First-principles data

Al2AsSb (space group P-4m2), at 3 GPa; PBEsol (remark: without LO-TO splitting); highest-frequency Γ mode without LO–TO splitting 370 cm⁻¹
NiMnSe2 (space group Pmma); r²SCAN+rVV10; theoretical smallest direct gap 0.62 eV
B2 IrAl; r²SCAN (remark: without LO-TO splitting); highest-frequency Γ mode without LO–TO splitting 294 cm⁻¹
CaRu2As2 (space group I4/mmm); PET-OMAD-S (machine-learned potential); Voigt–Reuss–Hill shear modulus 55.53 GPa; modulus of elasticity (Hill average) 141.3 GPa; elastic tensor component C11 205.4 GPa; elastic tensor component C12 71.79 GPa; elastic tensor component C13 65.13 GPa; elastic tensor component C33 135.3 GPa
WTcP2 (space group P-6m2); r²SCAN; cell volume per atom 14 Å³ per atom
1T-SnSeS, temperature: 600, doping: 20; r²SCAN's bands with HSE06's correction to the gap (with spin-orbit coupling); theoretical band gap with SOC (negative for band overlap) 1.50 eV
zinc-blende AlAs (space group F-43m), +1.6% uniaxial strain along [001]; PBEsol; theoretical bandgap energy 1.3 eV; vs observed: unstrained AlAs (zincblende, F-43m): band gap = 2.15 eV (300 K, indirect)
Cd2MnBr6 (space group P-31m); r²SCAN+rVV10; E_form -1.1 eV atom⁻¹
AgAu2Zn (space group Pmmn); r²SCAN; crystal density 14.23 g cm⁻³; E_coh per atom 2.93 eV atom⁻¹; DOS at E_F 0.266 per eV per atom
RbK2CrF6 (space group Fm-3m); r²SCAN+U; crystal density 3.04 g cm⁻³
BPO4 (boron phosphate) (space group P-43n); r²SCAN; electronic dielectric permittivity ε_el (r2SCAN meta-GGA) 2.19; vs observed: BPO4 (tetragonal I-4): electronic permittivity = 2.7 (single crystal, in the basal plane, 300 K, FTIR reflectivity)
ordered In0.5Al0.5N (space group R3m); PET-OMAD-S+D3(BJ) (machine-learned potential); cell volume per atom 13 Å³ per atom
Pt2Al3 (space group P-3m1); r²SCAN; c-axis resistivity–mean free path product 28.65 10⁻¹⁶ Ω m²
Zr3MoN4 (space group P-6m2); SevenNet-0 (machine-learned potential); cell volume per atom 12 Å³ per atom
TlSe-type In0.5Ga0.5Se; r²SCAN+rVV10; crystal density 5.62 g cm⁻³; energy relative to competing phases 86 meV atom⁻¹; E_coh per atom 3.35 eV atom⁻¹; DOS at E_F 0.03 per eV per atom
In2NbMoS4 (space group P-6m2); rev-vdW-DF2; magnetic moment per atom 0.0 μB/atom